Simulation summary

- MoNb2CN2 in P-6m2, hexagonal: WC density of states within about 0.2 eV of the Fermi energy 0.309 states/eV per atom
- SrIn3(0001) in P6_3/mmc, hexagonal, 10.0 Å slab: DFT (PBEsol) (remark: doubtful) density of states within about 0.2 eV of the Fermi energy 0.535 states/eV per atom
- VZrC2 in R3m, rhombohedral: DFT (PBEsol) density of states within about 0.2 eV of the Fermi energy 0.608 states/eV per atom, mean Fermi speed 2.642 10⁵ m/s, G_Hill 47.78 GPa, Hill Young's modulus EH 131.6 GPa, elastic stiffness c11 258.3 GPa, elastic stiffness c12 144.6 GPa
- TaAlN2 in P3m1: DFT (PBEsol) density of states within about 0.2 eV of the Fermi energy 0.496 states/eV per atom, mean Fermi speed 3.157 10⁵ m/s, G_Hill 73.45 GPa, Hill Young's modulus EH 197.8 GPa, elastic stiffness c11 322.5 GPa, elastic stiffness c12 120.9 GPa
- B1 HfN, P = 10 GPa: DFT-LDA density of states within about 0.2 eV of the Fermi energy 0.281 states/eV per atom, mean Fermi speed 11.61 10⁵ m/s, polarization-averaged intraband plasma energy 9.721 eV, ρ × λ (directional average) 6.267 10⁻¹⁶ Ω m²; vs lab value: HfN (Fm-3m): plasma energy = 8.09 eV (film, 295 K, Drude-Lorentz fit to published optical spectra)
- cubic ZrC, shear strain of +1.12% between the [110] and [001] directions: DFT (PBEsol) density of states within about 0.2 eV of the Fermi energy 0.153 states/eV per atom, mean Fermi speed 5.490 10⁵ m/s, polarization-averaged intraband plasma energy 3.197 eV, ρ × λ (directional average) 30.54 10⁻¹⁶ Ω m², strain energy 0.795 meV per atom, shear stress σs 1.764 GPa
- TiNbC in R3m: r²SCAN+SOC density of states within about 0.2 eV of the Fermi energy 0.702 states/eV per atom, mean Fermi speed 3.473 10⁵ m/s
- cubic ReO3 in Pm-3m, -2.25% uniaxial strain along [110]: DFT (PBEsol) (remark: doubtful) density of states within about 0.2 eV of the Fermi energy 0.215 states/eV per atom
- AlAg in P3m1, trigonal, constrained to the AgIn lattice: BLYP (remark: doubtful) density of states within about 0.2 eV of the Fermi energy 0.492 states/eV per atom, mean Fermi speed 7.961 10⁵ m/s
- NiTiSi2(100) in Pmn2_1, orthorhombic, 7.6 Å slab: DFT-LDA density of states within about 0.2 eV of the Fermi energy 0.472 states/eV per atom
- SbIn in C2/m, monoclinic, constrained to the AgIn lattice: DFT (PBEsol) density of states within about 0.2 eV of the Fermi energy 0.479 states/eV per atom, mean Fermi speed 13.94 10⁵ m/s, polarization-averaged intraband plasma energy 12.18 eV, ρ × λ (directional average) 5.306 10⁻¹⁶ Ω m²
- HfTi2N3 in I4/mmm: DFT (PBEsol) density of states within about 0.2 eV of the Fermi energy 0.353 states/eV per atom, G_Hill 181.8 GPa, Hill Young's modulus EH 449.0 GPa, elastic stiffness c11 536.5 GPa, elastic stiffness c12 219.5 GPa, elastic stiffness c13 114.2 GPa